## cubic potassium trifluorozincate, element: F
PBEsol, harmonic results
lowest non-acoustic phonon frequency at Γ using the PBEsol functional (negative values denote imaginary modes): 119 cm-1
PBEsol maximum zone-center phonon frequency without the nonanalytic term: 413 cm-1
PBEsol-calculated frequency of the lowest-lying cell-doubling phonon (negative for an unstable mode): 41 cm-1
GGA-PBEsol frequency of the leading phonon instability (negative, 0 if absent): 0 cm-1
maximum phonon frequency (PBEsol): 519 cm-1
mean vibrational frequency calculated with the PBEsol functional: 204 cm-1
expt.: highest zone-centre phonon = 408.1 cm⁻¹ (single crystal, infrared reflectivity at room temperature)